Computed values

Task: estimate the MS-PBEl result for Mg3Y4Co2 in P2/m, No. 10.
Answer: density of electronic states g(E) within roughly 0.2 eV on either side of the Fermi level 0.790 states/eV per atom

Task: estimate the HSE result for PtAu4Cu3 in Pmmm (on the lattice of NiAu4Cu3).
Answer: density of electronic states g(E) within roughly 0.2 eV on either side of the Fermi level 0.249 states/eV per atom

Q: What does DFT-LDA give for full-Heusler Co2FeAl ([001] axis strained uniaxially by -1.2%)?
A: The density of electronic states g(E) within roughly 0.2 eV on either side of the Fermi level is 0.499 states/eV per atom, the mean magnitude of the group velocity on the Fermi surface is 3.789 10⁵ m/s, the spin polarisation near the Fermi level is -10.76 %, the maximum local spin moment is 2.538 Bohr magnetons, the strain energy per atom is 0.960 meV atom⁻¹ and the σ (uniaxial, tension positive) is -2.256 GPa.
Experimentally, CoFe0.5Al0.5 (Pm-3m) has an ordered moment of 2.68 μB (film, 10 nm, for Fe, 300 K, XMCD sum rules).

Task: estimate the HSE12s+SOC result for In3SnBi in C2/m, No. 12 (remark: doubtful).
Answer: density of electronic states g(E) within roughly 0.2 eV on either side of the Fermi level 0.419 states/eV per atom

Q: What does HSE give for CuAuSn in F-43m, No. 216?
A: The density of electronic states g(E) within roughly 0.2 eV on either side of the Fermi level is 0.319 states/eV per atom, the mean magnitude of the group velocity on the Fermi surface is 13.07 10⁵ m/s, the G_Hill is 3.05 GPa, the modulus of elasticity (Hill average) is 9.06 GPa, the C11 is 91.18 GPa and the C12 is 90.21 GPa.

Task: estimate the AM05+SOC result for ScTiRuFe in F-43m, No. 216 (constrained to the ScZrRuFe lattice).
Answer: density of electronic states g(E) within roughly 0.2 eV on either side of the Fermi level 0.920 states/eV per atom, maximum local spin moment 0.825 Bohr magnetons and max. abs. orbital moment on a single atom 0.054 Bohr magnetons

Q: What does r²SCAN give for Ni5Al3 in Cmmm, No. 65?
A: The density of electronic states g(E) within roughly 0.2 eV on either side of the Fermi level is 0.471 states/eV per atom.

Task: estimate the r²SCAN+SOC result for L12 CrPt3.
Answer: density of electronic states g(E) within roughly 0.2 eV on either side of the Fermi level 1.204 states/eV per atom, maximum local spin moment 3.212 Bohr magnetons and max. abs. orbital moment on a single atom 0.151 Bohr magnetons
In experiments on CrPt3 (Pm-3m), the ordered moment is 2.22 μB (for Cr, 300 K, ordered alloy).

Task: estimate the GGA-PBEsol result for Y2Zn2In in P4/mbm, No. 127 (remark: doubtful).
Answer: density of electronic states g(E) within roughly 0.2 eV on either side of the Fermi level 0.892 states/eV per atom

Q: What does r²SCAN give for Pd8Al in I4/mmm?
A: The density of electronic states g(E) within roughly 0.2 eV on either side of the Fermi level is 1.027 states/eV per atom.

Task: estimate the r²SCAN result for Y2AgSi in Fm-3m, No. 225.
Answer: density of electronic states g(E) within roughly 0.2 eV on either side of the Fermi level 0.716 states/eV per atom, mean magnitude of the group velocity on the Fermi surface 3.183 10⁵ m/s, G_Hill 33.63 GPa, modulus of elasticity (Hill average) 88.32 GPa, C11 110.8 GPa and C12 62.77 GPa

Task: estimate the DFT-LDA result for Ni2In3 in P-3m1, No. 164 (uniaxially strained by +1.6% along [11-20], zero transverse strain).
Answer: density of electronic states g(E) within roughly 0.2 eV on either side of the Fermi level 0.337 states/eV per atom, strain energy per atom 2.551 meV atom⁻¹ and σ (uniaxial, tension positive) 2.778 GPa